- BeGeN2 [Pmc21]: an optimally tuned hybrid with spin-orbit coupling calculated band-gap energy 5.40 eV; vs experiment: band gap 4.9 eV (powder, diffuse reflectance)
- Lu4NH4 [P3m1]: r2SCAN+rVV10 density 10.24 g/cc, energy relative to the most stable decomposition products 35 meV atom⁻¹, cohesion energy 4.58 eV/atom, N(E_F) 0.20 per eV per atom
- Rh3Er2Si [R-3m]: r²SCAN E_f -1.06 eV/atom
- GaRu2Ti [P4/mmm]: WC density of states within about 0.2 eV of the Fermi energy 0.602 states/eV per atom, average Fermi velocity 3.965 10⁵ m/s
- Rb2GeCl6 [Fm-3m]: r2SCAN+rVV10 highest Γ-point phonon frequency without LO–TO splitting 313 cm^-1, Raman shift of the strongest line from 120 to 400 cm⁻¹ 313 cm^-1, Raman scattering efficiency of the strongest peak in the 120–400 cm⁻¹ range 434.6 10⁻⁹ per cm and steradian, differential Raman cross-section per unit volume summed over all non-LO lines between 120 and 400 cm⁻¹ 662.2 10⁻⁹ per cm and steradian, area of the most intense Raman band in the 120–400 cm⁻¹ range as a percentage of the full-spectrum area 65 %
- perovskite VSrO3, -2.4% biaxial strain in the (110) plane: GGA-PBEsol volume 10.8 Å³/atom; vs experiment: unstrained VSrO3 (Pm-3m): volume 11.32 Å³/atom (diffraction)
- BeNi4La [P6/mmm]: r²SCAN shear modulus of elasticity 58 GPa, elastic modulus 153 GPa
- Na2AgBi [P4/mmm]: r2SCAN+rVV10 E_f -0.12 eV/atom
- tetragonal titanium hydride: GGA-PBEsol (remark: doubtful) average Fermi velocity 2.334 10⁵ m/s
- lithium hexafluorozirconate (Li2ZrF6) [R-3]: HSE06+D3 calculated band-gap energy 8.77 eV
- half-Heusler lithium zinc arsenide, at 8 GPa: PBEsol+U volume 15.1 Å³/atom
- AlSrSiH [P3m1], -2.25% biaxial strain in the (0001) plane, other dimensions held: PBE0@PBE calculated band-gap energy 1.69 eV; vs experiment: unstrained AlSrSiH (P3m1): band gap 0.63 eV (powder, optical absorption)
- SrRbCl3 [Pnma]: DD-r2SCANH with spin-orbit coupling calculated band-gap energy 8.87 eV
- C2ON2 [Cmc21]: r2SCAN+rVV10 density 2.03 g/cc, energy relative to the most stable decomposition products 524 meV atom⁻¹, cohesion energy 5.48 eV/atom
- Sn3Se2Te [P-3m1]: WC calculated band-gap energy 0.00 eV
- Ga4Na [I4/mmm]: r²SCAN E_f -0.18 eV/atom
- Lu2OSe2 [Pnma]: r2SCAN+rVV10 volume 20.4 Å³/atom
- GaAl [C2/m], +3% biaxial strain in the (001) plane, other dimensions held: MACE-MPA-0 (machine-learned potential) energy difference ΔE with respect to the unstrained lattice 11.94 meV atom⁻¹, average in-plane normal stress (+ tensile, − compressive) 3.304 GPa
- GaSrSiH [P3m1]: GGA-PBEsol volume 18.1 Å³/atom; vs experiment: volume 19.00 Å³/atom (diffraction)
- HfZrC2 [P4/mmm]: r²SCAN bulk resistivity at room temperature 16.3 uOhm cm
- Rh6MgP4 [P-6m2]: GGA-PBE density 8.27 g/cc, energy relative to the most stable decomposition products 16 meV atom⁻¹, cohesion energy 5.28 eV/atom, N(E_F) 0.47 per eV per atom
- TiThCl8 [C2]: r2SCAN+rVV10 with independent particles and HSE06's gap electronic contribution to the relative permittivity at the independent-particle level 3.64, constringence 17.0, variation of the optical absorption onset with polarisation 0.09 eV, theoretical maximum solar cell efficiency for a film 500 nm thick 0.8 %, α(589 nm) 0.00 per μm
- V2Li3OF7 [Cm]: r2SCAN+U E_f -3.07 eV/atom
- scheelite-type Mo2LaNaO8 [I-4]: r²SCAN highest Γ-point phonon frequency without LO–TO splitting 904 cm^-1, Raman shift of the strongest line from 120 to 400 cm⁻¹ 318 cm^-1, Raman scattering efficiency of the strongest peak in the 120–400 cm⁻¹ range 187.0 10⁻⁹ per cm and steradian, differential Raman cross-section per unit volume summed over all non-LO lines between 120 and 400 cm⁻¹ 609.4 10⁻⁹ per cm and steradian, area of the most intense Raman band in the 120–400 cm⁻¹ range as a percentage of the full-spectrum area 14 %